* EuCuBi (P63/mmc): r2SCAN+U mean spins with what they induce (Eu) 6.99 μB
* monoclinic Al4SiO8 (C2/m), conduction-band electrons: r2SCAN with spin–orbit coupling highest power factor over relaxation time (300 K) 2.7 ×10¹⁰ W/(m K² s), highest power factor over relaxation time (600 K) 7.5 ×10¹⁰ W/(m K² s), highest power factor over relaxation time (900 K) 13 ×10¹⁰ W/(m K² s)
* rhombohedral Ga2AlCrO6 (R3): r2SCAN+U electron mass (in the ab plane) 3.5 m_e, electron mass (along c) 3.4 m_e
* tetragonal ZrMnIr2 (P4/mmm): r2SCAN meta-GGA interband ε2 (3 eV) 25, interband ε2 (5 eV) 13
* TaCoNiCu (Pmmm): PET-OMat-S (machine-learned potential) volume 12.6 Å³ per atom
* tetragonal YPt6Ga (P4/mmm): r2SCAN meta-GGA elastic constant (C11) 262 GPa, elastic constant (C12) 177 GPa, elastic constant (C13) 178 GPa, elastic constant (C33) 278 GPa, elastic constant (C44) 86.9 GPa, elastic constant (C66) 74.4 GPa
* monoclinic MnZrS4 (P2/m): r2SCAN+rVV10 elastic constant (C11) 129 GPa, elastic constant (C12) 23.2 GPa, elastic constant (C13) 11.8 GPa, elastic constant (C22) 145 GPa, elastic constant (C23) 11.2 GPa, elastic constant (C33) 35.5 GPa
* tetragonal BaMgAg2Al (I-4m2), -1% axial strain in the [110] direction: r2SCAN meta-GGA lattice constant a 4.517 Å, lattice constant c 12.22 Å, density 5.385 g/cm³, mean distance to the nearest neighbour 2.894 Å, shortest distance from Ag to its first shell of neighbours 2.741 Å, longest distance from Ag to its first shell of neighbours 3.007 Å
* tetragonal ScTi3Rh12 (P4/mmm): r2SCAN meta-GGA absorption of a small sphere in water (400 to 700 nm) 8.1 μm²/μm³, absorption of a small sphere in water (700 to 1350 nm) 2.9 μm²/μm³
* tetragonal V3S2 (I4/mmm), under 6 GPa: optB88-vdW density of states within about 0.2 eV of the Fermi level 0.689 states/eV per atom
* orthorhombic MgAl (Pmma): r2SCAN meta-GGA shear modulus 27 GPa, Young's modulus 70 GPa
* hexagonal LaMg3P3 (P63/mmc): r2SCAN meta-GGA bulk over shear modulus 1.63, longitudinal sound speed 6.19 km/s, transverse sound speed 3.60 km/s, mean sound speed 3.99 km/s, Debye temperature 414 K, minimum lattice thermal conductivity 0.91 W/(m K)
* orthorhombic Sc6Ru5Pd (Immm): r2SCAN meta-GGA nearest neighbours (Sc–Ru) 2.74 Å, nearest neighbours (Sc–Pd) 2.81 Å
* rhombohedral Sc3Te4 (R3m): r2SCAN+rVV10 width of hyperbolic range 0.22 eV, mean interband ε2 from 800 to 2500 nm 6.4
* monoclinic LaAgC (C2/m): r2SCAN meta-GGA colour CIELAB (L*) 74, colour CIELAB (a*) -2, colour CIELAB (b*) 11, colour CIELAB (C*) 11
* cubic tungsten dioxide (Fm-3m): GAM volume 10.3 Å³ per atom [expt.: WO2 (P21/c): volume 11.09 Å³/atom (diffraction)]